First-principles data

Crystal, Symmetry, Case, Functional, Remark, V/N [Å3/atom], experimental value
C14H10BrNS, "P-1, #2", -, r²SCAN+rVV10, -, 11, -
AgInS2, "R-3m, #166", at 8 GPa, vdW-DF2, -, 20, AgInS2 (R-3m) at ambient pressure: volume = 19.76 Å³/atom (diffraction)
Ba2MgIrO6, "Fm-3m, #225", -, r²SCAN, -, 13, -
Ti3RuCoCu, I4/mmm, -, GGA-PBEsol, -, 14, -
Ta4ReSi2As, "I4/mcm, #140", -, GGA-PBEsol, -, 15, -
Y3Mn2C6, "P63/m, #176", -, r²SCAN, -, 13, -
ZrAg3, Pm-3m, -, r²SCAN, -, 19, -
Y5Ga2B8, "P4/mbm, #127", -, r²SCAN, -, 14, -
Mg2HgZnTe4, I-42m, -, r²SCAN+rVV10, -, 32, -
Cu3SbSe3, Pnma, -, PBE+D3, it relaxed far from the starting structure, 19, volume = 20.70 Å³/atom (diffraction)
Ca3Cu2O4Cl2, "I4/mmm, #139", -, r²SCAN+U, -, 14, -
SrCuGe, "Imm2, #44", -, r²SCAN, -, 22, -